DFT results

formula; symmetry; system; theory; remark; result; experimental value
Ba2YHfO6; Fm-3m; -; DFT-r2SCAN; -; "average QTAIM charge of Ba 1.59 e; average QTAIM charge of Y 2.20 e; average QTAIM charge of Hf 2.67 e; average QTAIM charge of O -1.34 e"; -
orthorhombic rubidium ferrite; -; -; r²SCAN+U; -; "site magnetic moment (max.) 3.67 Bohr magnetons; μ_0M_s 0.00 T; energetic preference for ferromagnetism over the lowest-lying alternative ordering -327 meV per magnetic atom"; ordered moment 3.925 μB (for Fe, neutron powder diffraction)
In2Ga2AsSb3; P-4m2; on the lattice of In2Al2AsSb3; DFT-HSE06; -; calculated smallest direct gap 0.231 eV; -
lithium chlorosulfate (LiSO3Cl); C2/m; -; r²SCANh; -; "calculated minimum vertical gap between the valence and conduction bands 6.44 eV; calculated density 1.97 g/cc; signed distance to the hull of all other phases (positive above) -25 meV atom⁻¹"; -
C7H11LaN10O6; I212121; -; DFT-HSE06; -; calculated VBM–CBM gap 4.7 eV; -
Na2MgGeBr6; R3; -; DFT-HSE06; -; calculated VBM–CBM gap 3.9 eV; -
Ti2SbTe2; R-3m; neutral interstitial antimony, 35-atom cell, from the pure elements; PET-OMAD-S (machine-learned potential); doubtful: it includes the strain energy of another functional's geometry; defect formation energy 1.6 eV; -
CaMg2WN4; Pmn21; -; DFT-r2SCAN; -; average electron effective mass 1.30 m_0; -
TlFeMo2O8; Pnma; -; r²SCAN+U; -; "mean Bader atomic volume of thallium 29.9 Å³; mean Bader atomic volume of iron 7.5 Å³; mean Bader atomic volume of molybdenum 10.8 Å³; mean Bader atomic volume of oxygen 16.0 Å³"; -
Y2SnTe; R-3m; -; r²SCAN+rVV10; -; "4d orbital population per Y atom (occupied states) 2.0; occupied Y 4d band center relative to the Fermi level -2.37 eV; 5s orbital population per Sn atom (occupied states) 1.4; occupied Sn 5s band center relative to the Fermi level -7.04 eV; 5p orbital population per Sn atom (occupied states) 3.3; occupied Sn 5p band center relative to the Fermi level -1.41 eV"; -
NaV2O5; Pmmn; -; r²SCAN+U shifted to the HSE06 gap; -; "calculated onset–gap separation (E_onset − E_gap) 0.00 eV; optical absorption edge at 10 μm⁻¹ (direct transitions only) 1.56 eV; coefficient of direct absorption for 589 nm light 0.00 per μm"; -
YMg2Ag; Cmcm; -; DFT-r2SCAN; -; "stiffness coefficient c44 22.5 GPa; stiffness coefficient c55 51.9 GPa; stiffness coefficient c66 29.1 GPa"; -